{"compound": "Sr2Pt6AlB", "space_group": "R-3m", "method": "r²SCAN", "computed VBM–CBM gap [eV]": 0.0}
{"compound": "triclinic TaNb3Sn2O12", "space_group": "P1, triclinic", "method": "PBEsol0+SOC", "computed VBM–CBM gap [eV]": 3.3}
{"compound": "triclinic C10H9N3O2S", "space_group": "P-1, triclinic", "method": "HSE06", "computed VBM–CBM gap [eV]": 3.9}
{"compound": "rhombohedral SrLa2SnO6", "space_group": "R3, rhombohedral", "system": "at 4 GPa", "method": "WC", "computed VBM–CBM gap [eV]": 3.4}
{"compound": "orthorhombic Hf3N4", "space_group": "Imma, orthorhombic", "measured": "Hf3N4 (cubic Th3P4 type, I-43d): band gap 1.8 eV (nearly direct; spectroscopy combined with theory, soft X-ray spectroscopy)", "method": "HSE06", "computed VBM–CBM gap [eV]": 1.9}
{"compound": "monoclinic LaNb(PO4)2(SO4)", "space_group": "Cc, monoclinic", "method": "HSE06", "computed VBM–CBM gap [eV]": 4.0}
{"compound": "monoclinic RbAsF4", "space_group": "C2, monoclinic", "method": "HSE06", "computed VBM–CBM gap [eV]": 6.2}
{"compound": "monoclinic HfMo2Sn", "space_group": "P2_1/m, monoclinic", "system": "on the lattice of HfNb2Sn", "method": "PBEsol", "computed VBM–CBM gap [eV]": 0.0}
{"compound": "tetragonal Ba2CuWO6", "space_group": "I4/mmm, tetragonal", "method": "HSE06", "computed VBM–CBM gap [eV]": 3.7}
{"compound": "rhombohedral Ga4B3As7", "space_group": "R3m, rhombohedral", "method": "HSE06", "computed VBM–CBM gap [eV]": 1.1}
{"compound": "orthorhombic Pb3HgTe4", "space_group": "Cmmm, orthorhombic", "method": "r²SCAN", "computed VBM–CBM gap [eV]": 0.0}
{"compound": "CsRbPdCuCl6", "space_group": "I-4m2", "method": "HSE06", "computed VBM–CBM gap [eV]": 0.0}
{"compound": "hexagonal NbPdSi(10-10) slab", "space_group": "P-62m, hexagonal", "system": "3.7 Å film", "method": "HSE06", "computed VBM–CBM gap [eV]": 0.0}
{"compound": "trigonal RbGaZrBr6", "space_group": "P-31c, trigonal", "method": "r2SCAN+rVV10", "computed VBM–CBM gap [eV]": 2.4}
{"compound": "Rh3Ir4", "space_group": "I4/mmm", "method": "r²SCAN", "computed VBM–CBM gap [eV]": 0.0}
{"compound": "tetragonal Cs2OsCl5Br(100) slab", "space_group": "I4mm, tetragonal", "system": "14.6 Å film", "method": "HSE06", "computed VBM–CBM gap [eV]": 1.3}
{"compound": "CaIn2Se4", "space_group": "R-3m", "method": "an optimally tuned hybrid with spin-orbit coupling", "computed VBM–CBM gap [eV]": 1.3}
{"compound": "cubic Sr3AlO", "space_group": "Pm-3m, cubic", "method": "r2SCAN+rVV10", "computed VBM–CBM gap [eV]": 0.0}
{"compound": "cubic KNaBaSn", "space_group": "F-43m, cubic", "method": "HSE06", "computed VBM–CBM gap [eV]": 1.1}
{"compound": "monoclinic N", "space_group": "P2_1, monoclinic", "system": "at 2 GPa", "measured": "N2 (Pa-3): optical gap 8.5 eV (film, 6 K, VUV absorption)", "method": "HSE06+D3", "computed VBM–CBM gap [eV]": 8.9}
{"compound": "trigonal TaSeS", "space_group": "P-3m1, trigonal", "measured": "band gap 0 eV (1T, a metal, no gap)", "method": "HSE06", "computed VBM–CBM gap [eV]": 0.0}
{"compound": "RbAgCl2", "space_group": "Cmcm", "method": "HSE06", "computed VBM–CBM gap [eV]": 3.6}
{"compound": "orthorhombic Sr2SnSbS5", "space_group": "Cmc2_1, orthorhombic", "method": "r2SCAN+rVV10", "computed VBM–CBM gap [eV]": 0.0}
{"compound": "Ag2BrI", "system": "2D form, two layers, turned 180°, I over Br", "method": "LDA", "computed VBM–CBM gap [eV]": 1.1}